First-principles data

chalcopyrite cadmium tin arsenide (I-42d, tetragonal), [110] axis strained by +3%, remaining dimensions unchanged by r2SCAN -> energy relative to the unstrained cell 7.209 meV/atom, uniaxial stress, positive in tension 2.645 GPa
CdS(0001)/Sb interface by r2SCAN -> interface energy 0.53 J/m²
terbium arsenate (TbAsO4) (I41/amd, tetragonal), p-type conduction by HSE06 -> Seebeck coefficient at 600 K (doping 1e+18 per cm³) 842 μV/K, Seebeck coefficient at 600 K (doping 1e+19 per cm³) 643 μV/K, Seebeck coefficient at 600 K (doping 1e+20 per cm³) 445 μV/K, Seebeck coefficient at 600 K (doping 1e+21 per cm³) 249 μV/K
Mg6S5Se (P-3m1, trigonal) by HSE06 (remark: without LO-TO splitting) -> highest zone-center phonon frequency 395 cm-1
AcLaK2O4 (P2/m, monoclinic) by HSE06 -> calculated least direct gap 4.94 eV, calculated band gap with spin-orbit coupling 4.54 eV, calculated least direct gap with spin-orbit coupling 4.72 eV
Bi3SnPd4Sr2 (P-4m2, tetragonal) by r²SCAN+rVV10 -> resistivity times mean free path along worst axis 31.7 ×10⁻¹⁶ Ω m²
GaCu3La2 (Fmmm, orthorhombic) by r2SCAN -> unscreened plasma energy of free electrons 3.25 eV, least unscreened plasma energy over polarisations 2.46 eV, lowest plasmon 12.20 eV, plasmonic quality −ε1/ε2 at 633 nm 1.2, sunlight absorbed by an opaque piece 34 %, daylight through a 10 nm film 43 %
Ag3SbF12 (P-1) by r2SCAN -> mean electron effective mass 0.71 m_e
Ru2Cr2Ba6Na2O17 (P63/mmc, hexagonal) by r2SCAN -> hole mass (in the ab plane) 9.7 m_e
beta-WB (Cmcm), -0.5% uniaxial strain along [001] by TM -> volume 10.3 Å³/atom; vs experiment: unstrained WB (I41/amd): volume = 10.27 Å³/atom (diffraction)
Heusler PbPd2Y (Fm-3m, cubic) by r2SCAN -> reflectance (450 nm) 28 %, reflectance (550 nm) 51 %, reflectance (633 nm) 66 %, reflectance (650 nm) 66 %
AlIn3Sb4 (I-42m, tetragonal), point defect Sb_i, optimal growth conditions for forming the defect by r²SCAN+rVV10 with HSE06 band edges -> formation energy with Fermi level at valence band top (charge +1) 2.21 eV, formation energy with Fermi level at valence band top (charge 0) 2.70 eV, formation energy with Fermi level at valence band top (charge -1) 3.52 eV, formation energy with Fermi level at valence band top (charge -2) 5.17 eV